* CaZn2Sb2 (P-3m1, trigonal): r²SCAN volume 25.6 Å3/atom; vs expt.: volume 25.50 Å³/atom (diffraction)
* Cs3Sn3SiCl13 (R3, rhombohedral): HSEsol volume 38.1 Å3/atom
* AgBiP2S6 (R3): r2SCAN+rVV10 volume 22.7 Å3/atom; vs expt.: AgBiP2S6 (P-1): volume 21.67 Å³/atom (293 K, diffraction)
* TiTaN2 (P-6m2, hexagonal): PET-OMat-S (machine-learned potential) volume 10.2 Å3/atom
* LuCoGe3 (Cmmm, orthorhombic): r²SCAN volume 17.3 Å3/atom
* ScTaNi2Si2 (Pmn21, orthorhombic): r²SCAN volume 13.8 Å3/atom
* B1 TaC, -1.6% biaxial strain in the (001) plane: MACE-MPA-0 (machine-learned potential) volume 10.9 Å3/atom; vs expt.: unstrained TaC (Fm-3m): volume 11.04 Å³/atom (diffraction)
* KCr5S8 (C2/m): PBE volume 18.2 Å3/atom; vs expt.: volume 18.20 Å³/atom (diffraction)